First-principles data

Task: estimate the r2SCAN+U result for Sr4Fe3SnO12 (No. 148).
Answer: max. atomic moment 3.47 μ_B, saturation magnetization 0.59 T, unsigned degree of spin polarisation at EF 100 % and ferromagnetic stabilization energy relative to the lowest competing magnetic order 48 meV per magnetic atom

Q: What does r2SCAN+rVV10 give for NiAs2O6 (P-31m)?
A: The max. atomic moment is 1.70 μ_B, the saturation magnetization is 0.00 T and the ferromagnetic stabilization energy relative to the lowest competing magnetic order is -11 meV per magnetic atom.
When it is measured, the ordered moment is 2.11 μB (for Ni, neutron powder diffraction).

Task: estimate the hybrid DFT (HSE06) result for rock-salt EuS (Fm-3m).
Answer: max. atomic moment 6.89 μ_B, saturation magnetization 1.53 T and ferromagnetic stabilization energy relative to the lowest competing magnetic order 5 meV per magnetic atom
In experiments on it, the saturation magnetisation is 1.488 T (low temperature, T to 0 K).

Q: What does DFT (r2SCAN) give for CsTi2Po2O (No. 123)?
A: The max. atomic moment is 0.76 μ_B, the saturation magnetization is 0.00 T, the unsigned degree of spin polarisation at EF is 0.0 % and the ferromagnetic stabilization energy relative to the lowest competing magnetic order is -75 meV per magnetic atom.

Q: What does r2SCAN+U give for Sr2Co2O5 (No. 127)?
A: The max. atomic moment is 2.73 μ_B, the saturation magnetization is 0.00 T and the ferromagnetic stabilization energy relative to the lowest competing magnetic order is -286 meV per magnetic atom.
Experiment gives SrCoO2.5 (Ima2) an ordered moment of 3.12 μB (for Co, give or take 0.13, the larger of two, on the octahedral site, at 10 K, by neutron diffraction, on a powder).

Q: What does r2SCAN+U give for Fe2O3 (No. 12)?
A: The max. atomic moment is 3.99 μ_B.
Measurements on Fe2O3 (α, corundum, R-3c) find an ordered moment of 5 μB (for Fe, approximate, neutron diffraction).

Task: estimate the DFT (r2SCAN) result for CoOsBe4 (No. 44).
Answer: max. atomic moment 1.02 μ_B and unsigned degree of spin polarisation at EF 7 %

Q: What does DFT (r2SCAN) give for La3Mn2Si2H5 (No. 139)?
A: The max. atomic moment is 3.63 μ_B, the saturation magnetization is 0.00 T, the unsigned degree of spin polarisation at EF is 0.0 % and the ferromagnetic stabilization energy relative to the lowest competing magnetic order is -303.5 meV per magnetic atom.